Calculated properties

r2SCAN predicts that BaCaCuGe₃ (Fmmm, #69) has an interband ε2 at 3 eV of 11 and an interband ε2 at 5 eV of 7.2. r²SCAN+rVV10 predicts that HgZn₆O₇ (P6₃, #173) has a ΔHf of -1.46 eV per atom. HSE06 with r²SCAN's spin-orbit shift gives PdS2 on PtSeTe a calculated energy gap of PtSeTe of 1.131 eV and a calculated energy gap of PdS₂ of 2.214 eV. vdW-DF-cx gives CaSn2As2 (R-3m) a ΔHf of -0.56 eV per atom. As measured, GdPS (Pnma) has a density of 6.03 g/cm³ (single crystal, X-ray density, X-ray diffraction). r2SCAN gives GdPS (Pnma) a G-modulus of 53.7 GPa, a modulus of elasticity of 132 GPa, a ν of 0.23, a density ρ of 5.93 g/cm³, a hydrostatic bulk modulus of 82.5 GPa and an elastic anisotropy index Aᵁ of 0.36. r²SCAN+rVV10 predicts that a small hole polaron in C₁₄H₁₁LiO₄ (P1̄, #2) has a polaron binding energy of 0.23 eV, an Et − Ev of 0.47 eV and an energy cost of the lattice distortion of 0.24 eV. r2SCAN predicts that CrRu2Rh2 (Cmcm) has a maximum magnetic moment on an individual atom of 2.52 Bohr magnetons, a μ_0M_s of 0.00 T, an abs(P(EF)) of 0.00 % and an energy of the lowest non-ferromagnetic order relative to the ferromagnetic state of -163 meV per magnetic atom. Experimentally, SiC (F-43m) has a volume of 10.35 Å³/atom (diffraction). r²SCAN+rVV10 gives zinc-blende SiC an atomic volume of 10.3 Å3/atom. r2SCAN gives CeNi₂Sb₂ (P4/nmm, #129) a density of states at the Fermi level of 0.49 per eV per atom. r²SCAN and r²SCAN+rVV10 gives CuInSe2 (I-42m) (remark: signs depend on the cell's orientation) a linear electro-optic coefficient r41 of 4.70 pm/V and a linear electro-optic coefficient r63 of 2.84 pm/V. r2SCAN gives the (100) surface of inverse perovskite La₃InO (remark: on the La2O side of (100), next to In and La) a dissociation barrier of adsorbed N₂ (r2SCAN) of 1.18 eV and a N₂ dissociation TS energy (r2SCAN) of -1.490 eV. r2SCAN predicts that La₂PdIn₂ (C2/m, #12) has an intraband plasma frequency of 2.77 eV, an rms band velocity at the Fermi level of 3.68 ×10⁵ m/s, a product of electrical resistivity ρ and carrier mean free path λ of 25.4 ×10⁻¹⁶ Ω m², a min. plasma freq. of 1.63 eV, a Drude plasma energy (maximum over directions) of 3.91 eV and a ρλ along the most favorable axis of 14.2 ×10⁻¹⁶ Ω m². HSE06 gives Tl₂AuAsBr₆ (P1, #1) a calculated bandgap of 2.52 eV. r2SCAN predicts that Hf5NbRu4 (P4/mmm) has a ⟨q_Bader⟩(Hf) of 1.40 e, a ⟨q_Bader⟩(Nb) of -0.57 e and a ⟨q_Bader⟩(Ru) of -1.61 e. PBEsol predicts that Hf2Zr2CN3 (P3m1) has a lowest zone-center optical phonon frequency (negative if imaginary) of 93.01 cm-1, a phonon contribution to the basal-plane electrical resistivity at 300 K of 29.03 uOhm cm, a c-axis resistivity due to electron-phonon scattering at 300 K of 11.30 uOhm cm, an electron-phonon interaction constant lambda of 0.395 and an average distance an electron travels between collisions at 300 K of 8.129 nm. r²SCAN+rVV10 predicts that RbHoSe₂ (R3̄m, #166) has a me* in the ab plane of 0.45 mₑ and a conduction-band effective mass along c of 0.67 mₑ. r²SCAN with HSE06 band edges gives Cu on Mg's site in MgCN2 (P63/mmc) an E_ZPL (electron capture, initial charge 0) of 2.71 eV, a relaxation energy E_rel (electron capture, initial charge 0) of 0.79 eV, a mean phonon energy ħω for electron capture at q = 0 of 98 meV, a lower limit on the Huang–Rhys factor for electron capture by a center of charge 0 of 8.1, a classical ΔEb for nonradiative electron capture at charge 0 of 1.16 eV and an emission maximum assuming radiative electron capture by a center of charge 0 of 1.92 eV. r²SCAN with HSE06 band edges predicts that a carbon-for-oxygen substitution (C_O) in CoBO₃ (R3̄c, #167) (reservoirs: phases into which the host would decompose) (remark: further charges may be stable) has an E_form at the VBM (q = 0) of 7.33 eV. r2SCAN predicts that SrCa₄Ag₂ (P2₁/m, #11) has an average volume of strontium atoms by Bader partitioning of 27.5 Å^3, an average volume of calcium atoms by Bader partitioning of 23.0 Å^3 and an average volume of silver atoms by Bader partitioning of 60.9 Å^3. r²SCAN+rVV10 gives RbHgIF₂ (P2₁/m, #11) a ΔE_hull of 37 meV/atom, a cohesive energy per atom of 2.72 eV per atom, a density ρ of 5.56 g/cm³ and an E_form (SOC) of -1.748 eV per atom. rev-vdW-DF2 gives Hf₂N₂BrI (Pmm2, #25) a calculated minimum direct band gap of 1.755 eV. r2SCAN gives MgIn₈ (I4/mmm, #139) a real part of the dielectric function at 633 nm of -43 and an absorptive part ε2 of the complex permittivity for 633 nm light of 16. r²SCAN and r²SCAN+rVV10 predicts that NaSmSe₂ (R3̄m, #166) has a total (electronic + ionic) dielectric constant of 13.8. As measured, unstrained Bi2Se2Te (alloy, R-3m) has a band gap of 0.25 eV (ARPES at 10-80 K). HSE06+D3 gives tetradymite-type Bi₂Se₂Te (uniaxial strain ∥ [0001]: +2.4%) a calculated bandgap of 1.49 eV. r2SCAN predicts that α-KYbW₂O₈ has a hydrostatic pressure coefficient of the energy gap of 19.6 meV/GPa, a calculated volumetric deformation potential of the energy gap of -1.99 eV, a calculated direct-gap volume deformation potential aV of -2.11 eV and a hydrostatic bulk modulus of 102 GPa. LDA+SOC predicts that Ge₃C (P4̄m2, #115) (remark: doubtful: it includes the strain energy of another functional's geometry) has a mixing enthalpy (reference states: Ge and C, both in space group Fd3̄m) of 553.5 meV/atom. r²SCAN+SOC predicts that conduction-band electrons in Y(SeO₃)F (P2₁/m, #11) has a S at carrier concentration 1e+18 cm⁻³ and T = 600 K of -682 uV/K, a S at carrier concentration 1e+19 cm⁻³ and T = 600 K of -484 uV/K, a S at carrier concentration 1e+20 cm⁻³ and T = 600 K of -289 uV/K and a S at carrier concentration 1e+21 cm⁻³ and T = 600 K of -118 uV/K. r2SCAN predicts that the (100) surface of CsLiGa₂S₂Cl₄ (C2/c, #15) has a specific surface energy of 0.15 J/m2. r2SCAN gives Mg2PdSn (P63/mmc) an interband ε2 at 3 eV of 18 and an interband ε2 at 5 eV of 5.4. r²SCAN+rVV10 predicts that C14H24Br3CoN4 (P-1) has a second-order elastic constant C24 of 5.9 GPa, a second-order elastic constant C25 of 0.1 GPa, a second-order elastic constant C26 of -1.1 GPa, a second-order elastic constant C34 of 8.0 GPa, a second-order elastic constant C35 of 6.3 GPa and a second-order elastic constant C36 of -0.9 GPa. r²SCAN+rVV10 with HSE06 band edges gives the Y₂SiO₅(001) (X2 oxyorthosilicate type)/Pt(111) interface an electron injection barrier of 4.09 eV. r2SCAN gives Zr₃SnCN (P3̄m1, #164) a bulk modulus of 168 GPa.